At the r2SCAN meta-GGA level, tetragonal CoH$_{6}$V$_{2}$ (space group No. 139) shows a maximum atomic magnetic moment μ$_{max}$ of 1.35 μ_B, a magnetisation μ$_{0M}$ of 0.00 T, an absolute spin polarisation at the Fermi level of 0.00 % and an E(lowest non-FM order) − E(FM) of -121 meV per magnetic atom.
Measurements on Co0.5Mn0.5B (alloy, Pnma) find a saturation moment per atom of 0.4245 μB (VSM). At the r2SCAN meta-GGA level, orthorhombic B$_{2}$CoMn (space group No. 38) shows a maximum atomic magnetic moment μ$_{max}$ of 2.56 μ_B, a magnetisation μ$_{0M}$ of 1.24 T, an absolute spin polarisation at the Fermi level of 26 % and an E(lowest non-FM order) − E(FM) of 42.7 meV per magnetic atom.
At the r²SCAN+rVV10 level, NiAs-type CoSb shows a maximum atomic magnetic moment μ$_{max}$ of 0.65 μ_B, a magnetisation μ$_{0M}$ of 0.00 T, an absolute spin polarisation at the Fermi level of 0.00 % and an E(lowest non-FM order) − E(FM) of -10 meV per magnetic atom.
At the r2SCAN meta-GGA level, monoclinic LuMnO$_{5}$Si (space group No. 15) shows a maximum atomic magnetic moment μ$_{max}$ of 3.12 μ_B, a magnetisation μ$_{0M}$ of 0.00 T and an E(lowest non-FM order) − E(FM) of -12 meV per magnetic atom.
According to r2SCAN meta-GGA, Y12Re5C15 (space group P-62m) (remark: the magnetic order is undecided) has a maximum atomic magnetic moment μ$_{max}$ of 0.02 μ_B, a magnetisation μ$_{0M}$ of 0.02 T and an absolute spin polarisation at the Fermi level of 49 %.
According to r2SCAN meta-GGA, rhombohedral F$_{6}$NiTi (space group No. 148) (remark: the magnetic order is undecided) has a maximum atomic magnetic moment μ$_{max}$ of 1.73 μ_B, a magnetisation μ$_{0M}$ of 0.23 T and an E(lowest non-FM order) − E(FM) of -2 meV per magnetic atom.
According to r²SCAN+U, monoclinic CuF$_{6}$Hf (space group No. 12) has a maximum atomic magnetic moment μ$_{max}$ of 0.85 μ_B, a magnetisation μ$_{0M}$ of 0.00 T and an E(lowest non-FM order) − E(FM) of -1 meV per magnetic atom.
At the r2SCAN meta-GGA level, tetragonal Fe$_{3}$Nb$_{5}$ (space group No. 123) shows a maximum atomic magnetic moment μ$_{max}$ of 2.09 μ_B, a magnetisation μ$_{0M}$ of 0.31 T, an absolute spin polarisation at the Fermi level of 16 % and an E(lowest non-FM order) − E(FM) of 17.7 meV per magnetic atom.
According to r2SCAN meta-GGA, monoclinic S$_{20}$V$_{11}$ (space group No. 12) (remark: the magnetic order is undecided) has a maximum atomic magnetic moment μ$_{max}$ of 1.61 μ_B, a magnetisation μ$_{0M}$ of 0.25 T, an absolute spin polarisation at the Fermi level of 100 % and an E(lowest non-FM order) − E(FM) of 1 meV per magnetic atom.
At the r2SCAN meta-GGA level, La2CuSiN4 (space group P1) shows a maximum atomic magnetic moment μ$_{max}$ of 0.15 μ_B, a magnetisation μ$_{0M}$ of 0.00 T, an absolute spin polarisation at the Fermi level of 25 % and an E(lowest non-FM order) − E(FM) of -46 meV per magnetic atom.
According to r2SCAN meta-GGA, Fe5GaGe2 (space group P2/c) (remark: the magnetic order is undecided) has a maximum atomic magnetic moment μ$_{max}$ of 2.85 μ_B, a magnetisation μ$_{0M}$ of 0.00 T, an absolute spin polarisation at the Fermi level of 0.00 % and an E(lowest non-FM order) − E(FM) of -2 meV per magnetic atom.
According to r2SCAN meta-GGA, tetragonal AgY$_{2}$ (space group No. 139) has a maximum atomic magnetic moment μ$_{max}$ of 0.22 μ_B, a magnetisation μ$_{0M}$ of 0.00 T, an absolute spin polarisation at the Fermi level of 0.00 % and an E(lowest non-FM order) − E(FM) of -5 meV per magnetic atom.
According to r²SCAN+rVV10, tetragonal Ru$_{2}$SbTi (space group No. 139) (remark: the magnetic order is undecided) has a maximum atomic magnetic moment μ$_{max}$ of 0.47 μ_B, a magnetisation μ$_{0M}$ of 0.19 T, an absolute spin polarisation at the Fermi level of 88 % and an E(lowest non-FM order) − E(FM) of 2 meV per magnetic atom.
At the r2SCAN meta-GGA level, monoclinic AlLa$_{2}$O$_{6}$Ru (space group No. 14) (remark: the magnetic order is undecided) shows a maximum atomic magnetic moment μ$_{max}$ of 0.60 μ_B, a magnetisation μ$_{0M}$ of 0.10 T, an absolute spin polarisation at the Fermi level of 100 % and an E(lowest non-FM order) − E(FM) of 0.0 meV per magnetic atom.
At the r2SCAN meta-GGA level, tetragonal Mn$_{2}$N$_{3}$Ti (space group No. 123) shows a maximum atomic magnetic moment μ$_{max}$ of 3.45 μ_B, a magnetisation μ$_{0M}$ of 0.00 T, an absolute spin polarisation at the Fermi level of 0.00 % and an E(lowest non-FM order) − E(FM) of -70 meV per magnetic atom.
In experiments on Ni2ScSbO6 (R3), the ordered moment is 1.72 μB (for Ni, 4 K, neutron powder diffraction). According to r2SCAN meta-GGA, Ni2ScSbO6 (space group R3) has a maximum atomic magnetic moment μ$_{max}$ of 1.61 μ_B, a magnetisation μ$_{0M}$ of 0.00 T and an E(lowest non-FM order) − E(FM) of -26 meV per magnetic atom.
At the r²SCAN+U level, orthorhombic GeO$_{4}$W (space group No. 65) shows a maximum atomic magnetic moment μ$_{max}$ of 0.85 μ_B, a magnetisation μ$_{0M}$ of 0.00 T and an E(lowest non-FM order) − E(FM) of -282 meV per magnetic atom.
Experiment gives AuMn2 (I4/mmm) an ordered moment of 4 μB (for Mn, roughly, by neutron diffraction, on a powder). At the r2SCAN meta-GGA level, tetragonal AuMn$_{2}$ (space group No. 139) shows a maximum atomic magnetic moment μ$_{max}$ of 3.99 μ_B, a magnetisation μ$_{0M}$ of 0.00 T, an absolute spin polarisation at the Fermi level of 0.00 % and an E(lowest non-FM order) − E(FM) of -394 meV per magnetic atom.
According to r²SCAN+U, triclinic Ca$_{3}$Cr$_{2}$LaO$_{12}$Ti$_{2}$ (space group No. 1) has a maximum atomic magnetic moment μ$_{max}$ of 2.25 μ_B, a magnetisation μ$_{0M}$ of 0.00 T and an E(lowest non-FM order) − E(FM) of -11 meV per magnetic atom.
At the r2SCAN meta-GGA level, monoclinic Ba$_{6}$IrO$_{2}$ (space group No. 12) (remark: the magnetic order is undecided) shows a maximum atomic magnetic moment μ$_{max}$ of 0.03 μ_B, a magnetisation μ$_{0M}$ of 0.02 T and an absolute spin polarisation at the Fermi level of 21 %.
According to HSE06 hybrid DFT, olivine-type CaGeMnO$_{4}$ has a maximum atomic magnetic moment μ$_{max}$ of 4.29 μ_B, a magnetisation μ$_{0M}$ of 0.00 T and an E(lowest non-FM order) − E(FM) of -7 meV per magnetic atom.
According to r2SCAN meta-GGA, Ba6Ni3ScHfOsO18 (space group R3m) has a maximum atomic magnetic moment μ$_{max}$ of 1.28 μ_B, a magnetisation μ$_{0M}$ of 0.00 T and an E(lowest non-FM order) − E(FM) of -42 meV per magnetic atom.
According to r2SCAN meta-GGA, triclinic AlHoTi$_{2}$ (space group No. 2) (remark: 4f moments left out) has a maximum atomic magnetic moment μ$_{max}$ of 0.84 μ_B, a magnetisation μ$_{0M}$ of 0.01 T and an absolute spin polarisation at the Fermi level of 3 %.
At the r²SCAN+U level, rhombohedral CuMoO$_{2}$ (space group No. 166) shows a maximum atomic magnetic moment μ$_{max}$ of 1.78 μ_B, a magnetisation μ$_{0M}$ of 0.00 T and an E(lowest non-FM order) − E(FM) of -34 meV per magnetic atom.
According to r2SCAN meta-GGA, orthorhombic NiPr$_{3}$Te (space group No. 63) (remark: 4f moments left out; the magnetic order is undecided) has a maximum atomic magnetic moment μ$_{max}$ of 0.06 μ_B, a magnetisation μ$_{0M}$ of 0.03 T and an absolute spin polarisation at the Fermi level of 35 %.
At the r2SCAN meta-GGA level, tetragonal FeGa$_{2}$Ge (space group No. 136) shows a maximum atomic magnetic moment μ$_{max}$ of 1.11 μ_B, a magnetisation μ$_{0M}$ of 0.18 T, an absolute spin polarisation at the Fermi level of 91 % and an E(lowest non-FM order) − E(FM) of 19 meV per magnetic atom.
At the r²SCAN+U level, monoclinic O$_{9}$TiV$_{3}$ (space group No. 9) (remark: the magnetic order is undecided) shows a maximum atomic magnetic moment μ$_{max}$ of 0.57 μ_B, a magnetisation μ$_{0M}$ of 0.058 T and an E(lowest non-FM order) − E(FM) of 1 meV per magnetic atom.
At the r2SCAN meta-GGA level, tetragonal AlCo$_{4}$Fe$_{3}$ (space group No. 123) shows a maximum atomic magnetic moment μ$_{max}$ of 3.07 μ_B, a magnetisation μ$_{0M}$ of 1.90 T, an absolute spin polarisation at the Fermi level of 74 % and an E(lowest non-FM order) − E(FM) of 250 meV per magnetic atom.
According to r2SCAN meta-GGA, orthorhombic AlCo$_{3}$Mn$_{2}$ (space group No. 65) has a maximum atomic magnetic moment μ$_{max}$ of 2.95 μ_B, a magnetisation μ$_{0M}$ of 1.38 T, an absolute spin polarisation at the Fermi level of 67 % and an E(lowest non-FM order) − E(FM) of 50 meV per magnetic atom.
According to r2SCAN meta-GGA, tetragonal CuPdV$_{3}$ (space group No. 107) has a maximum atomic magnetic moment μ$_{max}$ of 1.33 μ_B, a magnetisation μ$_{0M}$ of 0.00 T, an absolute spin polarisation at the Fermi level of 0.00 % and an E(lowest non-FM order) − E(FM) of -36 meV per magnetic atom.
At the r2SCAN meta-GGA level, monoclinic Ag$_{3}$FeO$_{8}$V$_{2}$ (space group No. 15) shows a maximum atomic magnetic moment μ$_{max}$ of 3.88 μ_B, a magnetisation μ$_{0M}$ of 0.00 T and an E(lowest non-FM order) − E(FM) of -8 meV per magnetic atom.
According to r2SCAN meta-GGA, orthorhombic As$_{2}$FeMn (space group No. 31) has a maximum atomic magnetic moment μ$_{max}$ of 3.36 μ_B, a magnetisation μ$_{0M}$ of 0.19 T, an absolute spin polarisation at the Fermi level of 61 % and an E(lowest non-FM order) − E(FM) of -23.7 meV per magnetic atom.